intermetallic Tm₃Ni₆Al₂ in Im3̄m by r2SCAN (remark: metallic, and in good metals electrons carry most of the heat) → Pugh's ratio B/G 1.86, longitudinal speed of sound 4.71 km/s, shear-wave speed c_s 2.64 km/s, average acoustic velocity 2.94 km/s, Θ_D 352 K, minimum lattice thermal conductivity 0.90 W/(m K)
yttrium rhodium selenide (Y₅RhSe₄) in I4/mmm by r2SCAN (remark: metallic, and in good metals electrons carry most of the heat) → Pugh's ratio B/G 1.86, longitudinal speed of sound 4.79 km/s, shear-wave speed c_s 2.68 km/s, average acoustic velocity 2.99 km/s, Θ_D 309 K, minimum lattice thermal conductivity 0.68 W/(m K)
AsP₄Sn₅ in Immm by r2SCAN (remark: metallic, and in good metals electrons carry most of the heat) → Pugh's ratio B/G 1.67, longitudinal speed of sound 4.88 km/s, shear-wave speed c_s 2.82 km/s, average acoustic velocity 3.13 km/s, Θ_D 333 K, minimum lattice thermal conductivity 0.75 W/(m K)
lanthanum nickel oxide (LaNiO₃) in P4/mbm by r2SCAN+U (remark: metallic, and in good metals electrons carry most of the heat) → Pugh's ratio B/G 1.88, longitudinal speed of sound 6.53 km/s, shear-wave speed c_s 3.65 km/s, average acoustic velocity 4.06 km/s, Θ_D 538 K, minimum lattice thermal conductivity 1.5 W/(m K) [measured: LaNiO3 (rhombohedral perovskite, R-3c): Debye temperature 373 K (calorimetric, low-temperature specific heat)]
intermetallic VMnRhIr in Pmmm by r2SCAN (remark: metallic, and in good metals electrons carry most of the heat) → Pugh's ratio B/G 1.95, longitudinal speed of sound 5.34 km/s, shear-wave speed c_s 2.95 km/s, average acoustic velocity 3.29 km/s, Θ_D 410 K, minimum lattice thermal conductivity 1.1 W/(m K)
barium tin arsenide (BaSnAs) in P4/nmm by r2SCAN+rVV10 (remark: metallic, and in good metals electrons carry most of the heat) → Pugh's ratio B/G 3.24, longitudinal speed of sound 3.09 km/s, shear-wave speed c_s 1.44 km/s, average acoustic velocity 1.63 km/s, Θ_D 150 K, minimum lattice thermal conductivity 0.32 W/(m K)
F₂Li₅O₈P₂V in P2₁/c by r2SCAN+U → Pugh's ratio B/G 1.80, longitudinal speed of sound 7.05 km/s, shear-wave speed c_s 3.99 km/s, average acoustic velocity 4.43 km/s, Θ_D 616 K, minimum lattice thermal conductivity 1.8 W/(m K)
Pd25Ge9 in P-3 by r2SCAN (remark: metallic, and in good metals electrons carry most of the heat) → Pugh's ratio B/G 4.66, longitudinal speed of sound 4.48 km/s, shear-wave speed c_s 1.83 km/s, average acoustic velocity 2.07 km/s, Θ_D 251 K, minimum lattice thermal conductivity 0.75 W/(m K)